First-principles data

Q: What does r²SCAN+rVV10 with HSE06 band edges give for MoS2/Mo0.25W0.75S2 bilayer (remark: this method failed a lab check: barrier for holes)?
A: The valence-band offset (Mo0.25W0.75S2 minus MoS2) is 0.284 eV.

Q: What does hybrid DFT (HSE06) give for a (0 1 0)-oriented ZrTiGe2O8 surface [Cmm2] (film thickness 9.8 Å)?
A: The surface energy γ is 0.88 J/m2.

Q: What does DFT (r2SCAN) give for TaV2Mo6 [P-1]?
A: The color coordinate L* is 82, the CIELAB red-green coordinate a* is 0.00, the b* is 2 and the chroma in the CIE L*a*b* colour space is 2.

Q: What does r²SCAN with HSE06 band edges give for a vanadium dopant on a copper site in CuGePS [R3m] (optimal growth conditions for forming the defect) (remark: further charges may be stable)?
A: The defect formation energy at the valence band maximum (q = +2) is 1.12 eV and the defect formation energy at the valence band maximum (q = +1) is 1.37 eV.

Q: What does DFT (r2SCAN) give for a (0 0 1)-oriented MnAu surface [P4/mmm] (terminated by Au over Mn and, on the other side, terminated by Mn over Au)?
A: The average surface energy is 1.47 J/m2 and the average isotropic surface stress (positive = tensile) is 1.4 N/m.

Q: What does hybrid DFT (HSE06) give for a neutral Mg_Ag center in Mg4RhPd2Ag [R-3m] (32-atom supercell)?
A: The DOS within ~0.4 eV of EF is 0.335 states/eV per atom.

Q: What does DFT (r2SCAN) give for a (1 0 0)-oriented Nb2VO6 surface [P42/mnm] (terminated by 3 O over Nb2V)?
A: The isotropic part of the surface stress tensor (positive for tension) is -0.2 N/m.

Q: What does r²SCAN+rVV10 give for Ca6NiAs2 [P-62m]?
A: The average Bader volume of Ca is 16.4 Å^3, the average Bader volume of Ni is 50.3 Å^3 and the average Bader volume of As is 43.6 Å^3.

Q: What does DFT-PBEsol give for Al7As3Sb4 [R3m]?
A: The E_form is -0.22 eV/atom.

Q: What does hybrid DFT (HSE06) give for Sr3ONF [Imm2]?
A: The calculated E_gap is 2.46 eV.

Q: What does DFT (r2SCAN) give for YCu4Ag [F-43m]?
A: The electric field gradient Vzz at Y is 0.00 ×10²¹ V/m², the electric field gradient Vzz at Cu is -3.84 ×10²¹ V/m², the electric field gradient asymmetry η at the copper nucleus is 0.00, the Cu quadrupolar coupling magnitude is 20.4 MHz, the highest Cu NQR frequency is 10.2 MHz and the electric field gradient Vzz at Ag is 0.00 ×10²¹ V/m².

Task: estimate the DFT (r2SCAN) result for Ta5AuS [F-43m].
Answer: reflectivity (450 nm) 49 %, reflectivity (550 nm) 50 %, reflectivity (633 nm) 53 % and reflectivity (650 nm) 54 %

Task: estimate the r²SCAN+rVV10 result for Rb5H4Cl [Immm].
Answer: electron DOS mass mde 1.1 m0, effective conduction band density of states (300 K) 2.9e+19 cm⁻³, energy separation to the next conduction band 0.09 eV, mh* 1.9 m0, valence-band density-of-states effective mass 3.3 m0 and effective density of states in the valence band at 300 K 1.5e+20 cm⁻³

Q: What does DFT (r2SCAN) give for Sc2ZrAl5 [I4/mmm]?
A: The Zr quadrupolar coupling magnitude is 13.4 MHz and the highest Zr NQR frequency is 4.03 MHz.

Q: What does DFT (r2SCAN) give for BaSr2Cd [I4/mmm]?
A: The lowest optical-branch frequency at the BZ center (negative for an imaginary mode) is 40.92 cm⁻¹.

Q: What does DFT (r2SCAN) give for BaMg2In4Ga [R-3m]?
A: The ħω_p is 5.34 eV, the root-mean-square Fermi velocity is 8.51 ×10⁵ m/s, the bulk resistivity × electron mean free path is 16.1 ×10⁻¹⁶ Ω m², the ωp,min is 2.79 eV, the maximum plasma frequency is 6.24 eV and the best-axis ρλ is 12.4 ×10⁻¹⁶ Ω m².

Task: estimate the DFT (r2SCAN) result for a random solid solution of Al0.5Pd0.5F3 [R-3c].
Answer: mean nearest-neighbor Al–F bond distance 1.82 angstrom and mean nearest-neighbor Pd–F bond distance 2.01 angstrom

Q: What does r²SCAN+rVV10 give for BaSnS3 [Cmcm]?
A: The first-neighbor distance r(Sn–S) is 2.56 angstrom and the first-neighbor distance r(Ba–S) is 3.13 angstrom.

Task: estimate the r²SCAN+rVV10 result for CsBi2CuS4 [Cmc21].
Answer: average Bader volume of Cs 34.6 Å^3, average Bader volume of Bi 22.6 Å^3, average Bader volume of Cu 14.0 Å^3 and average Bader volume of S 28.3 Å^3

Q: What does r²SCAN+rVV10 give for SrCaAu2Sb2 [P-3m1]?
A: The absorption cross section per unit volume of a small sphere in water from 400 to 700 nm is 13 μm²/μm³ and the absorption cross section per unit volume of a small sphere in water from 700 to 1350 nm is 2.1 μm²/μm³.

Task: estimate the r²SCAN+U result for double perovskite La2CoTiO6.
Answer: La a-axis RMS displacement at 298 K 0.075 angstrom, root-mean-square displacement of lanthanum atoms along b at 298 K 0.077 angstrom, u_rms,∥c(La, 298 K) 0.074 angstrom, Co a-axis RMS displacement at 298 K 0.066 angstrom, root-mean-square displacement of cobalt atoms along b at 298 K 0.067 angstrom and u_rms,∥c(Co, 298 K) 0.067 angstrom

Q: What does DFT (r2SCAN) give for Rb2PaF6 [P42/mnm]?
A: The Pa magnetic moment is 0.79 μ_B.

Task: estimate the DFT-PBEsol result for a neutral Pt-on-La antisite (next to 2 Pt, 1 S and 3 Se) in La6PtSe3S2 [P-1] (36-atom cell, from the pure elements).
Answer: E_f 2.67 eV

Q: What does r²SCAN + SOC give for electrons in LiBaGe2 [Pnma] (remark: The undoped crystal's own electrons and holes change the coefficient by 10 μV/K or more up to 10²¹ per cm³ at 300 K, up to 10²¹ at 600 K and up to 10²¹ at 900 K, and the second set's often at heavier doping and lower temperature too. Those values, of which some even have their sign reversed, hang on the overlap, and on giving electrons and holes the same relaxation time. r2SCAN can close a real gap. HSE06 gives these bands no gap)?
A: The thermopower S with 1e+18 carriers/cm³ at 900 K is 4 μV K⁻¹, the thermopower S with 1e+19 carriers/cm³ at 900 K is 5 μV K⁻¹, the thermopower S with 1e+20 carriers/cm³ at 900 K is 5 μV K⁻¹ and the thermopower S with 1e+21 carriers/cm³ at 900 K is 9 μV K⁻¹.

Task: estimate the DFT (r2SCAN) result for BaCaMg [I4mm] (under biaxial strain of +2% in the (110) plane).
Answer: lowest optical-branch frequency at the BZ center (negative for an imaginary mode) 81.05 cm⁻¹

Task: estimate the hybrid DFT (HSE06) result for Rb2SnCl6 [R-3].
Answer: calculated minimum direct band gap 4.107 eV
Experiment gives Rb2SnCl6 (Fm-3m) an optical gap of 4.42 eV (powder, diffuse reflectance).

Q: What does r²SCAN+rVV10 give for a (1 0 -1)-oriented Ca6Se5S surface [C2/m] (terminated by Ca6Se5S over Ca6Se5S, from the bulk band edges)?
A: The surface ionization energy is 4.96 eV.

Task: estimate the DFT (r2SCAN) result for Ca3Pd4Sn4 [Immm].
Answer: color coordinate L* 76, CIELAB red-green coordinate a* 4, b* 7 and chroma in the CIE L*a*b* colour space 8

Q: What does PET-OMat-S (machine-learned potential) give for Sc4SbTe4 [C2/m]?
A: The V/N is 28.1 A^3/atom.

Q: What does DFT (r2SCAN) give for a (11-23)-oriented MnFe3Si4 surface [R3]?
A: The surface energy γ is 1.97 J/m2.

Q: What does r²SCAN+rVV10 give for La8GeBi3Te4 [R-3m]?
A: The average imaginary part of the interband relative permittivity (800–2500 nm) is 1.8.

Q: What does DFT (r2SCAN) give for the H_i–v_N pair in beta-Si3N4?
A: The (-2/-3) defect level above the top of the valence band is 4.96 eV.